Simulation summary

A (20-1) slab of Sn4Se3S2 (C2/m) (terminated by Se over Sn) was studied in r2SCAN+rVV10, where its Δz of surface Se (positive away from the slab center) equals -0.23 angstrom. MnNiCo6B4 (Amm2) was studied in r²SCAN, where its calculated energy band gap equals 0.0 eV. Within r²SCAN, K2Zn(H2P2O7)2·2H2O (P-1) is found to have an energy separation between the two highest valence bands of 0.04 eV. Bi2O3 (Pm) was studied in r²SCAN, where its electron band mass equals 1.10 mₑ. Chevrel-phase Mo6BiSe8 was studied in r²SCAN, where its reflectivity at 450 nm equals 45 %, its reflectivity at 550 nm equals 44 %, its reflectivity at 633 nm equals 39 % and its reflectivity at 650 nm equals 39 %. Bi2Te7Cl8 (P-1) was studied in r2SCAN+rVV10, where its occupied Te 5p band centre relative to the VBM equals -2.97 eV, its 3p orbital population per Cl atom (occupied states) equals 5.5 and its occupied Cl 3p band centre relative to the VBM equals -3.08 eV. Y2O2Te (Fddd) was studied in r²SCAN, where its density-of-states mass of conduction electrons equals 0.82 mₑ, its effective conduction band density of states (300 K) equals 1.9e+19 per cm³, its splitting between the lowest and second-lowest conduction bands equals 0.78 eV, its hole effective mass equals 0.73 mₑ, its hole DOS effective mass equals 0.87 mₑ and its valence band effective density of states Nv at room temperature equals 2e+19 per cm³. N on the S site (N_S) in ZnHgMg2S4 (I-42m) (in the growth limit that most favours this defect) was studied in r2SCAN with HSE06 band edges, where its ΔHf (EF = E_VBM + Eg/2) equals 3.63 eV. Within r2SCAN with HSE06 band edges, K on the Ba site (K_Ba) in SrBa5O6 (C2/m) (4g (0, 0.34, 0)) (remark: further charges may be stable) is found to have a number of singly occupied orbitals in the 0 charge state of 1 and a number of singly occupied orbitals in the -1 charge state of 0.00. Within HSE12s, MgHfPtZn (F-43m) (+1.5% biaxial strain in the (001) plane, other dimensions held) is found to have a lowest Γ-point phonon frequency excluding acoustic modes (imaginary reported as negative) of 81.95 cm-1. K3B6O10Br (R3m) was studied in r²SCAN, where its 4p orbital population per Br atom (occupied states) equals 5.8 and its occupied Br 4p band centre relative to the VBM equals -0.17 eV. B5H9 (I4mm) was studied in r2SCAN+rVV10, where its average net Bader charge per B atom equals 1.08 e and its average net Bader charge per H atom equals -0.60 e. HfLa2N2Se2 (I4/mmm) was studied in HSE06+SOC, where its intrinsic Seebeck coefficient at 900 K equals -186 μV K⁻¹. Within r²SCAN, Au15AgMg4 (P4/mmm) is found to have a Mg–Au nearest-neighbor distance of 2.87 angstrom, a nearest-neighbour spacing d(Au–Au) of 2.89 angstrom and an Ag–Au nearest-neighbor distance of 2.90 angstrom. A neutral O vacancy (V_O) (site 2 of 3) in Fe3LaB4O12 (R32) (40-atom supercell) was studied in PBEsol (remark: not the ground state), where its total spin magnetic moment of the cell equals 28 μ_B and its maximum local spin moment equals 3.811 μ_B. Ta3N (P-6m2) was studied in HSE06, where its lowest Γ-point phonon frequency excluding acoustic modes (imaginary reported as negative) equals -75.21 cm-1. Within r²SCAN, LaMg2Au2Zn2 (R-3m) is found to have an intraband plasma frequency of 5.19 eV, a vF,rms of 5.75 ×10⁵ m/s, a ρ0 × λ of 11.8 ×10⁻¹⁶ Ω m², a ħω_p,min of 3.98 eV, a plasma frequency along the direction where it is highest of 5.70 eV and a resistivity scaling figure of merit ρλ for the best axis of 10.3 ×10⁻¹⁶ Ω m². Within DD-RSH-CAM, MoN2 (P63/mmc) (at 7.5 GPa) is found to have a calculated energy band gap of 1.5 eV. I3F (Cmc21) was studied in PET-MAD-S 1.6+D3(BJ) (machine-learned potential), where its E_f equals -0.7 eV per atom. Within PBEsol+D3(BJ), Hg2CuBS4 (I-4) is found to have an E_f of -0.4 eV per atom. V2TlNaCl8 (R-3) was studied in r2SCAN+U+rVV10, where its effective hole mass parallel to the ab plane equals 13 mₑ and its mh* (∥ c) equals 12 mₑ. Within r²SCAN, a (102) slab of Sr5Si3 (I4/mcm) is found to have a surface formation energy of 0.7 J/m^2. Within r²SCAN, Lu2Si2O7 (P41212) is found to have a calculated energy band gap of 5.9 eV. Experimentally, Lu2Si2O7 (C2/m) has an optical gap of 7.15 eV (10 K, exciton peak in synchrotron VUV luminescence excitation). AuRh6Sc5 (Immm) was studied in r²SCAN, where its C_abs/V of a small sphere in water (400–700 nm) equals 17 μm²/μm³ and its C_abs/V of a small sphere in water (700–1350 nm) equals 5.0 μm²/μm³. sanbornite (BaSi2O5) was studied in r²SCAN, where its E_f equals -3.1 eV per atom. In experiments on BaSi2O5 (Pnma), the formation enthalpy is -609 kcal/mol, or -3.301 eV/atom (298 K). S on the N site (S_N) (site 2 of 2) in Sc3MgN (P1) (substituted fraction x = 1/6) was studied in HSEsol, where its mean density of states in a window of roughly ±0.4 eV centred on EF equals 0.574 states/eV per atom. A (01-12) slab of Mo2O3 (R-3c) was studied in r²SCAN, where its surface formation energy equals 1.9 J/m^2. Within r²SCAN, In3AuNi2Mg3 (P-62m) is found to have a λ at the reflectance dip of 600 nm and a reflectivity at the bottom of the spectral dip of 57 %. A (100) slab of Al2Ga9Y3 (Immm) (terminated by Al2Ga9Y3 over Al2Ga9Y3) was studied in r²SCAN, where its workfunction equals 4.1 eV. Li3As (P63/mmc) was studied in HSE06, where its calculated direct band gap equals 2.50 eV and its calculated E_gap with SO coupling equals 1.09 eV. Within r2SCAN+rVV10, Pt2CoRb2S4 (C2/m) is found to have an average net Bader charge per Rb atom of 0.83 e, an average net Bader charge per Co atom of 0.67 e, an average net Bader charge per Pt atom of 0.10 e and an average net Bader charge per S atom of -0.63 e. PdCu2Cs2Br6 (C2/m) was studied in r2SCAN+rVV10, where its abs(CQ) for Cu equals 47.7 MHz and its frequency of the uppermost Cu NQR line equals 24.0 MHz.